Simulation summary

At the DFT (PBE) level, Cd8SSeTe6 (F-43m) shows a calculated E_gap of 0.5 eV.
According to r2SCAN meta-GGA, GaGe2NaO6 pyroxene has a calculated E_gap of 3.6 eV.
According to r2SCAN meta-GGA, InO6Y3 (Ia-3) has a calculated E_gap of 3.0 eV. As measured, Y1.5In0.5O3 (alloy, Ia-3) has a band gap of 4.7 eV (film, UV-vis transmission).
According to DFT (PBE), a (0 0 1) slab of GaGeMn (P4/nmm) (5.9 Å film) has a calculated E_gap of 0.0 eV.
According to HSE06 hybrid DFT, Ag2BaS4Ti (I-42m) has a calculated E_gap of 1.4 eV.
According to DFT (PBE), a (1 0 0) slab of tungsten digermanide (I4/mmm) (11.6 Å film) has a calculated E_gap of 0.0 eV.
According to G0W0 with spin-orbit coupling, Cr2HgO8Zn (Pm) has a calculated E_gap of 3.3 eV.
At the r2SCAN meta-GGA level, zincblende beryllium selenide shows a calculated E_gap of 3.1 eV. Measurements on it find a band gap of 4.3 eV (adamantine, 300 K).
At the HSE06 hybrid DFT level, K2NbO6V (Amm2) shows a calculated E_gap of 3.5 eV.
At the HSE06@PBE level, zincblende boron phosphide (F-43m) shows a calculated E_gap of 2.0 eV. In the lab, BP (F-43m) shows a band gap of 2.1 eV.
According to r2SCANh, cobalt tetrafluoride (P21/c) has a calculated E_gap of 2.0 eV.
At the GW (G₀W₀@PBE) level, gallium nitride shows a calculated E_gap of 3.1 eV. When it is measured, the band gap is 3.5 eV (wurtzite).
At the HSE06@PBE level, Ca3Ga3Ge2H3Sn (R3) shows a calculated E_gap of 0.9 eV.
According to HSE06 hybrid DFT, Be2LiN2Na (I4/mcm) has a calculated E_gap of 3.4 eV.
According to HSE06 hybrid DFT, B3Ca2H13 (C2) has a calculated E_gap of 5.3 eV.
According to DFT (PBEsol), Cu6NiTi (Pmm2) has a calculated E_gap of 0.0 eV.
According to HSE06 hybrid DFT, cesium tellurite (P321) has a calculated E_gap of 4.7 eV.
According to r2SCAN+rVV10, F11PPb2Sr (P1) has a calculated E_gap of 5.1 eV.
At the r2SCAN meta-GGA level, As3Cd4K (P4/mmm) shows a calculated E_gap of 0.3 eV.
At the r2SCAN meta-GGA level, bismuth oxyselenide (I4/mmm) shows a calculated E_gap of 0.8 eV.
According to r2SCAN meta-GGA, cesium hexafluorogermanate (Fm-3m) has a calculated E_gap of 7.4 eV.
According to DD-r2SCANH with spin-orbit coupling, F5K3Pd (Pnma) has a calculated E_gap of 7.3 eV.
At the HSE06 hybrid DFT level, AgAs2CuNa4 (Pmma) shows a calculated E_gap of 1.1 eV.
According to HSE06 hybrid DFT, boron nitride (F-43m) (-3% uniaxial strain along [110]) has a calculated E_gap of 5.5 eV. Experimentally, unstrained BN (cubic, F-43m) has a band gap of 6.0 eV.
At the HSE06 hybrid DFT level, BiLiO2 (P2/c) shows a calculated E_gap of 3.4 eV.
At the HSE06 hybrid DFT level, Cl6OTeW (C2) shows a calculated E_gap of 0.8 eV.
According to GW (G₀W₀@PBE), zincblende cadmium selenide (F-43m) has a calculated E_gap of 1.3 eV. In the lab, it shows a band gap of 1.7 eV (zincblende, 300 K).
According to an optimally tuned hybrid with spin-orbit coupling, zinc chromate (Cmcm) has a calculated E_gap of 3.7 eV.
At the rSCAN level, CHf2N (P4/mmm) shows a calculated E_gap of 0.0 eV.
At the HSE06 hybrid DFT level, cuprite cuprous oxide (at 8 GPa) shows a calculated E_gap of 2.2 eV. In experiments on Cu2O (Pn-3m) at ambient pressure, the band gap is 2.17 eV (0 K).
According to HSE06 hybrid DFT, elpasolite Cs2NaScF6 (Fm-3m) has a calculated E_gap of 9.5 eV.
According to r2SCAN+rVV10, HfRb2S3 (P63/mcm) has a calculated E_gap of 1.3 eV.